Task: estimate the r²SCAN result for hexagonal Pt3Zr5 (No. 193).
Answer: energy above hull 16 meV/atom, cohesive energy 6.59 eV/atom, states at Fermi level 0.97 per eV per atom, unenhanced Sommerfeld coefficient 18.24 mJ/(mol K²), density 10.86 g/cm³ and formation energy with spin-orbit coupling -0.915 eV/atom
Experimentally, it has a Sommerfeld coefficient of 21.52 mJ/(mol K²) (from the heat capacity, on a polycrystal).

Task: estimate the r²SCAN result for tetragonal Ta5HfB4 (No. 83).
Answer: energy above hull 67 meV/atom, cohesive energy 7.75 eV/atom, states at Fermi level 0.33 per eV per atom, unenhanced Sommerfeld coefficient 7.8 mJ/(mol K²), density 14.6 g/cm³ and formation energy with spin-orbit coupling -0.660 eV/atom